Computed values

1. RbSb [P21/c]: r2SCAN+rVV10 energy above hull (E_hull) 0.0 meV per atom, E_coh 2.38 eV atom⁻¹, mass density 4.16 g/cm³, spin-orbit-corrected formation energy per atom -0.572 eV atom⁻¹; vs lab value: RbSb (P212121): formation enthalpy = -100 kJ/mol (298.15 K, National Bureau of Standards selected value); RbSb (phase not stated): density = 4.08 g/cm³ (X-ray)
2. Zr2Ta2Se7Te [Pm]: r2SCAN+D3(BJ) mass density 6.957 g/cm³, mean distance to the closest neighbouring atom 2.653 angstrom, unit-cell parameter a 6.331 angstrom, b-axis length 3.646 angstrom, c 12.66 angstrom, ∠(a, c) of the conventional cell 90.05 °
3. BaCa2Ag9 [R-3m]: r2SCAN Ba-site Vzz 8.10 ×10²¹ V/m², EFG asymmetry parameter η at the Ba site 0.00, Ba quadrupolar coupling magnitude 46.2 MHz, highest NQR transition frequency for Ba 23.1 MHz, Ca-site Vzz 0.22 ×10²¹ V/m², EFG asymmetry parameter η at the Ca site 0.00
4. Ce2ZrGeN5 [Cmc21]: HSE06 magnitude of the largest Ce magnetic moment within atomic spheres 0.85 Bohr magnetons
5. Rb3La3PaS8 [R-3m]: r2SCAN+rVV10 average QTAIM charge of Rb 0.81 e, average QTAIM charge of La 1.93 e, average QTAIM charge of Pa 2.24 e, average QTAIM charge of S -1.31 e
6. Ca8Pd3Pt2 [Cmmm]: r2SCAN color coordinate L* 83, color coordinate a* -3, CIELAB b* 9, CIELAB chroma C* 9
7. MnScO3 [Cc]: r2SCAN+U mass density 4.48 g/cm³; vs lab value: MnScO3 (hexagonal, LuMnO3 type, P63cm): density = 4.48 g/cm³ (X-ray)
8. Ca2ZrTiO6 [P21/c], absolute temperature 600 K: r2SCAN a-axis lattice thermal conductivity of a single 100 nm grain 2.5 W/(m K), lattice contribution to the thermal conductivity along b within one grain of size 100 nm 2.4 W/(m K), lattice thermal conductivity along the c axis within a single 100 nm grain 2.4 W/(m K)
9. BaMoO3 [R-3m], Ce dopant on a Ba site (CeBa), substitution level 1/7: PBEsol+SOC (remark: doubtful: it includes the strain energy of another functional's geometry) substitution energy E_sub 0.80 eV
10. B3As2Sb [P3m1], -0.75% biaxial strain in the (10-10) plane: r2SCAN c 8.522 angstrom, mass density 5.607 g/cm³, mean distance to the closest neighbouring atom 2.084 angstrom, minimum first-shell distance around As 2.041 angstrom, maximum first-shell As–neighbour separation r_max 2.130 angstrom, out-of-plane strain normal to (10-10) 0.242 %
11. Ni7Rh [Fm-3m]: r2SCAN Bader volume averaged over Ni sites 10.6 Å3, Bader volume averaged over Rh sites 14.1 Å3
12. NaBaP3O9 [P212121]: rev-vdW-DF2 unit-cell parameter a 5.759 angstrom, b-axis length 11.096 angstrom, c 12.319 angstrom; vs lab value: a = 5.785, b = 11.055, c = 12.278 Å (diffraction, on the paper's own axes)
13. AuCuZn2 [Pmmn], -1.6% equibiaxial strain in (001): HSE06 density of electronic states g(E) within roughly 0.2 eV on either side of the Fermi level 0.210 states/eV per atom
14. RbKNbBr6 [P-31c]: r2SCAN+rVV10 Br-site Vzz 19.9 ×10²¹ V/m², EFG asymmetry parameter η at the Br site 0.43, Br quadrupolar coupling magnitude 148 MHz, highest NQR transition frequency for Br 76.3 MHz
15. Cu2Mo2O5 [P-1]: r2SCAN formation energy from the elements -1.56 eV atom⁻¹
16. Lu3Ir3Ga8 [Immm]: r2SCAN color coordinate L* 76, color coordinate a* -1, CIELAB b* 2, CIELAB chroma C* 2
17. V12GaGe3 [Pmmm]: r2SCAN volume per atom 13.3 A^3/atom
18. CrCo3Ni [P-1]: r2SCAN magnetization 0.54 T, spin polarization ratio at the Fermi level -54 %
19. Rb2MgZnCl6 [R-3m]: r2SCAN+rVV10 formation energy from the elements -2.05 eV atom⁻¹
20. Al2InP3 [P6322], -1.2% equibiaxial strain in (10-10): GFN1-xTB (tight binding) strain energy 1.677 meV per atom, average in-plane stress (tensile positive) -1.212 GPa
21. V2W3Cr4 [P-3m1]: r2SCAN volume per atom 13.5 A^3/atom
22. Fr2MnCl5 [I4mm]: r2SCAN+U+rVV10 Mn atomic magnetic moment μ(Mn) 3.72 Bohr magnetons
23. LiCa5CoPd3N2 [Pmm2]: r2SCAN mass density 4.58 g/cm³, E_hull (compound itself excluded from the hull) 54 meV per atom, E_coh 3.89 eV atom⁻¹, N(EF) 0.19 per eV per atom
24. NbSeCl3 [P2/c]: r2SCAN+rVV10 and r2SCAN position of the strongest infrared absorption band 327 cm^-1, maximum IR mode intensity 212 km/mol, sum of IR intensities 773 km/mol, frequency of the highest polar LO mode 379 cm^-1
25. AgZnGaS3 [Cm], electron carriers: HSE06+SOC thermopower at 900 K for a doping level of 1e+18 cm⁻³ -438 μV/K, thermopower at 900 K for a doping level of 1e+19 cm⁻³ -246 μV/K, thermopower at 900 K for a doping level of 1e+20 cm⁻³ -95 μV/K
26. GaAs (gallium arsenide), Zn–B defect pair (ZnGa–BGa): r2SCAN complex binding energy (positive if bound) for B(Ga) (q = 0) + Zn(Ga) (q = -1) → (B(Ga)–Zn(Ga)) (q = -1) 0.02 eV
27. K3Y3USe8 [R-3m]: r2SCAN+rVV10 number of electrons in occupied 4p states per Se atom 4.8, occupied Se 4p band center relative to the valence band maximum -2.29 eV
28. Mg2NiLi [Fm-3m]: HSE12s volume per atom 15.8 A^3/atom
29. YCo3 [Pmmn]: r2SCAN net magnetic moment μ 0.00 μB per atom; vs lab value: YCo3 (R-3m): saturation moment per atom = 0.38 μB (crystalline, average Co moment)
30. La2Ni3Ge5 [Ibam]: r2SCAN K0 110 GPa
31. W8Al [Immm]: r2SCAN mass density 17.46 g/cm³, mean distance to the closest neighbouring atom 2.707 angstrom, unit-cell parameter a 3.151 angstrom, b-axis length 9.506 angstrom, c 9.507 angstrom, W-site bond length averaged over the 14 nearest neighbours 2.920 angstrom
32. Dy2Te5O13 [P-1]: r2SCAN+rVV10 stiffness matrix element C45 2.6 GPa, stiffness matrix element C46 2.2 GPa, stiffness matrix element C56 -2.7 GPa